| Crystal | Symmetry | Case | Method | net spin moment [Bohr magnetons per atom] | expt. |
|---|---|---|---|---|---|
| KPu(SO4)2 | P-1 | - | r2SCAN+U | 0.42 | - |
| Rh2PdSi3 | P-62m, No. 189 | - | r²SCAN | 0.00 | - |
| β-cobalt | - | -2% uniaxial strain along [001] | r²SCAN | 1.86 | unstrained Co (fcc, Fm-3m): saturation moment per atom = 1.7 μB (bulk phase value) |
| La3Ru2Ge4 | C2/m | - | r2SCAN+rVV10 | 0.00 | - |
| TeSeO6 | R-3, No. 148 | - | r2SCAN+rVV10 | 0.00 | - |
| MnCo3 | I4/mmm, No. 139 | - | r²SCAN | 2.27 | Co0.75Mn0.25 (alloy, Fm-3m): saturation moment per atom = 0.5 μB (magnetisation) |
| Zr2NiRu | Fm-3m | - | r²SCAN | 0.00 | - |
| Cd2FeGeO4 | P1, No. 1 | - | r2SCAN+U | 0.00 | - |
| Ta2W7 | P-1, No. 2 | - | r²SCAN | 0.00 | - |
| RbEuGaTe3 | Cmcm | - | r2SCAN+rVV10 | 0.00 | - |
| MnOs3 | Pmmm, No. 47 | - | r²SCAN | 0.00 | - |
| LiFeMo2O8 | P-1, No. 2 | - | r2SCAN+U | 0.00 | - |
| MnCo20Al2B7 | Fm-3m, No. 225 | - | r²SCAN | 0.91 | - |
| Fe4Ni2Pt | P4/mmm | - | r²SCAN | 1.93 | - |
| ScTiFeRe3 | R3m, No. 160 | - | r²SCAN | 0.44 | - |
| Cr8Co | I4/mmm, No. 139 | +1.2% uniaxial strain along [100] | GGA-PBEsol | 0.26 | - |
| Hf2FeNi9 | P4/mmm, No. 123 | - | SOGGA | 0.41 | - |
| Sc2MnZn | P4/mmm, No. 123 | - | r²SCAN | 0.72 | - |
| ZnGd3O | R-3m, No. 166 | - | GGA-PBEsol | 0.00 | - |
| AgPtSbO6 | P-31c, No. 163 | - | r²SCAN | 0.00 | - |
| P2-sodium cobalt oxide | P6_3/mmc, No. 194 | - | r2SCANh | 0.00 | - |
| FrMo(SO4)2 | P-3 | - | r2SCAN+U | 0.25 | - |
| Mn3Ag5 | P2/m | - | HSE | 0.00 | - |
| BaCuCrF7 | C2, No. 5 | - | r2SCAN+U | 0.00 | - |
| GaSiAsSe | C2/m, No. 12 | - | vdW-DF3-opt2 | 0.00 | - |
| Ni5Pd3 | P4/mmm, No. 123 | - | r²SCAN | 0.56 | - |
| La4AlSi3 | Pmm2, No. 25 | - | r²SCAN | 0.01 | - |
| TiCoCu | P4/nmm, No. 129 | - | r²SCAN | 0.29 | - |
| FeSbO2 | R-3m, No. 166 | - | r2SCAN+U | 0.00 | - |
| SrMnIn3 | Pm-3m | +1% uniaxial strain along [001] | r2SCAN+rVV10 | 0.00 | - |
| BaSc2FeO6 | R-3, No. 148 | +2.25% shear strain between [0001] and [1-100] | LDA | 0.20 | - |
| La2MnPt4Ge3 | P-4m2 | - | r²SCAN | 0.00 | - |